When tetragonal PrOCl(001) with a rhombohedral TlSbTe2(10-14) overlayer is calculated with r2SCAN+rVV10, the separation work is 0.27 J/m², the shortest distance across the interface is 3.41 Å and the interface dipole barrier is -0.01 eV.
When LaCu2In [Fm-3m] (without spin polarization) is calculated with DFT-r2SCAN, the volume per atom is 20.1 Å³ per atom. In experiments on LaCu2In (Fm-3m), the volume is 20.04 Å³/atom (diffraction).
When Sc2TiSnO7 [Cm] is calculated with HSE06+BSE, the E_b^exc of the direct-exciton ground state is 1.485 eV, the spectral position of the lowest-energy bright exciton is 4.603 eV and the refractive index at 589 nm including excitonic effects is 2.097.
We ran DFT-r2SCAN on SrAu4Al8Si [I4/mmm] and found that its average Bader volume of Sr is 18.0 Å3, its average Bader volume of Au is 37.3 Å3, its average Bader volume of Al is 8.3 Å3 and its average Bader volume of Si is 29.9 Å3.
When the P–vacancy complex (P_Si–V_Si) in zinc-blende Si0.5Ge0.5 [F-43m] (chemically ordered alloy) is calculated with DFT-HSE06 (remark: P_Si–v_Si(-2) can rearrange into a lower defect; P_Si–v_Si(-3) can rearrange into a lower defect; P_Si–v_Si can rearrange into a lower defect), the (-3/-2) CTL above the VBM is 1.02 eV and the (-3/-2) CTL below the CBM is 0.08 eV.
When an interstitial Al atom in anatase TiO2 is calculated with DD-RSH-CAM, the zero-phonon line for hole capture in charge state +2 is 4.12 eV, the reorganisation energy λ for hole capture by a centre of charge +2 is 1.13 eV, the average phonon energy for hole capture in charge state +2 is 92 meV, the lower bound on the Huang–Rhys factor S for hole capture in charge state +2 is 12.2 and the emission peak energy for radiative hole capture in charge state +2 is 2.99 eV.
We ran DFT-PBEsol on Ti8Fe6CoIr [I4/mmm] and found that its magnetic moment is 0.09 μB/atom.
When La2GeRuO8 [C2] is calculated with DFT-r2SCAN, the electron effective mass along a is 1.3 m0, the effective electron mass in the b direction is 18 m0 and the electron effective mass perpendicular to the ab plane is 40 m0.
When Ni12AlAs3 [P4/mmm] is calculated with DFT (LDA), the theoretical band gap is 0.00 eV.
When p-type conduction in SrZnAs2O7 [P21/c] is calculated with r2SCAN + SOC (remark: The holes are so heavy that they may hop rather than move in bands, which the calculation assumes), the absolute Seebeck coefficient S(T = 300 K) at doping level N = 1e+18 cm⁻³ is 752 μV/K, the absolute Seebeck coefficient S(T = 300 K) at doping level N = 1e+19 cm⁻³ is 554 μV/K, the absolute Seebeck coefficient S(T = 300 K) at doping level N = 1e+20 cm⁻³ is 356 μV/K and the absolute Seebeck coefficient S(T = 300 K) at doping level N = 1e+21 cm⁻³ is 162 μV/K.
We ran r2SCAN+rVV10 on C12H10N2O5 [P-1] and found that its energy above hull (E_hull) is 320 meV/atom, its cohesion energy is 5.08 eV atom⁻¹ and its calculated density is 1.60 g/cm3.
When InSiTe3 [P-31m] (+0.8% isotropic strain within the (0001) plane) is calculated with HSE06+D3, the theoretical band gap is 1.04 eV.